Q: What does DFT-PBEsol give for the Rh-Ru compound Rh₅Ru (P4/mmm, #123)?
A: The volume per atom is 13 A^3/atom.

Q: What does DFT-HSE06 give for the Sr-Rh-Ag compound Sr₄RhAg₃ (R3̄m, #166)?
A: The volume per atom is 29 A^3/atom.

Q: What does DFT-r2SCAN give for La2Ir2Pt2P3 (I-4m2)?
A: The volume per atom is 18 A^3/atom.

Q: What does DFT-r2SCAN give for LiLaPdGe2 (I-4m2)?
A: The volume per atom is 19 A^3/atom.

Task: estimate the r²SCAN+rVV10 result for ordered Mg₀.₂Cd₀.₈Te (I4̄m2, #119).
Answer: volume per atom 34 A^3/atom

Q: What does MACE-MPA-0+D3(BJ) (machine-learned potential) give for Na₂YSbSe₄ (P2/m, #10)?
A: The volume per atom is 25 A^3/atom.

Task: estimate the DFT-r2SCAN result for the Zr-Cr-Al compound ZrCr₂Al₅ (I4/mmm, #139).
Answer: volume per atom 16 A^3/atom

Q: What does DFT-r2SCAN give for the Pd-Au-Ga compound Pd₂AuGa₂ (P4/mbm, #127)?
A: The volume per atom is 15 A^3/atom.

Task: estimate the BEEF-vdW result for ordered Pb₂CdSe₂.₅Te₀.₅ (P3̄m1, #164).
Answer: volume per atom 30 A^3/atom

Task: estimate the DFT-r2SCAN result for the Ir-Co-Ga compound Ir₂CoGa (P4/mmm, #123).
Answer: volume per atom 13 A^3/atom

Task: estimate the PET-OMat-S+D3(BJ) (machine-learned potential) result for C₁₈H₁₀Br₂N₂O₄ (P2₁/c, #14).
Answer: volume per atom 11 A^3/atom
In the lab, it shows a volume of 11.16 Å³/atom (300 K, diffraction).

Q: What does r²SCAN+rVV10 give for lithium titanium oxide (Li₂Ti₄O₉) (P3̄c1, #165)?
A: The volume per atom is 10 A^3/atom.

Task: estimate the DFT-r2SCAN result for the Sr-Sn compound SrSn₃ (I4/mmm, #139).
Answer: volume per atom 29 A^3/atom

Task: estimate the PET-OMAD-S (machine-learned potential) result for B19 WIr (Pmma, #51) (+2.4% uniaxial deformation along [001]).
Answer: volume per atom 15 A^3/atom
When unstrained WIr (Pmma) is measured, the volume is 14.78 Å³/atom (diffraction).

Q: What does r²SCAN+rVV10 give for NpO2F2 (R-3m)?
A: The volume per atom is 15 A^3/atom.

Q: What does DFT-HSE06 give for ordered Ga₀.₅Al₀.₅Sb (P4̄m2, #115) (67% unlike-species pairs, P4̄m2 ordering)?
A: The volume per atom is 29 A^3/atom.

Q: What does DFT-HSE06 give for yttrium magnesium rhodium germanide (YMgRh₂Ge₂) (P3̄m1, #164)?
A: The volume per atom is 17 A^3/atom.

Task: estimate the optPBE-vdW result for D019 WCo₃.
Answer: volume per atom 12 A^3/atom
Experimentally, it has a volume of 11.69 Å³/atom (diffraction).

Q: What does mBEEF give for lithium magnesium hydride (LiMgH₃) (R3c, #161)?
A: The volume per atom is 9 A^3/atom.

Q: What does DFT-HSE06 give for the Nb-Fe-Ir compound NbFeIr₂ (P4/mmm, #123) (remark: doubtful)?
A: The volume per atom is 15 A^3/atom.

Task: estimate the DFT-PBEsol result for ordered HfSe₀.₅S₀.₅ (P3̄m1, #164).
Answer: volume per atom 18 A^3/atom

Q: What does DFT-PBEsol give for the Mn-Fe-Pt-Ni compound Mn₂FePtNi₂ (P4mm, #99)?
A: The volume per atom is 12 A^3/atom.

Task: estimate the DFT-r2SCAN result for lithium cadmium iridium oxide (Li₃Cd₂IrO₆) (C2/m, #12).
Answer: volume per atom 11 A^3/atom

Q: What does SOGGA11 give for SrNb2Si2C (P4/mmm)?
A: The volume per atom is 18 A^3/atom.

Task: estimate the PET-OMAD-S (machine-learned potential) result for alpha-quartz silicon dioxide (P3₂21, #154) (+2% equibiaxial strain in (0001)).
Answer: volume per atom 13 A^3/atom
When unstrained SiO2 (P3221) is measured, the volume is 12.55 Å³/atom (diffraction).

Q: What does DFT-r2SCAN give for barium strontium osmium oxide (Ba₂SrOs₃O₁₂) (R3̄m, #166)?
A: The volume per atom is 14 A^3/atom.

Task: estimate the PET-OMat-S (machine-learned potential) result for WP2 (C2/m) (+3% biaxial strain in the (100) plane).
Answer: volume per atom 16 A^3/atom
Experiment gives unstrained WP2 (C2/m) a volume of 14.60 Å³/atom (diffraction).

Q: What does r²SCAN+rVV10 give for cadmium telluride (Pmmn, #59)?
A: The volume per atom is 34 A^3/atom.
Measurements on CdTe (F-43m) find a volume of 34.01 Å³/atom (diffraction).

Task: estimate the DFT-r2SCAN result for potassium metaantimonate (Fd3̄m, #227).
Answer: volume per atom 14 A^3/atom
Experimentally, KSbO3 (R-3) has a volume of 15.11 Å³/atom (diffraction).

Q: What does DFT-PBEsol give for gallium vanadate (P2/c, #13)?
A: The volume per atom is 10 A^3/atom.

Task: estimate the DFT-r2SCAN result for Heusler MgNi₂In.
Answer: volume per atom 14 A^3/atom

Task: estimate the DFT-r2SCAN result for Sm6NpO12 (R-3).
Answer: volume per atom 15 A^3/atom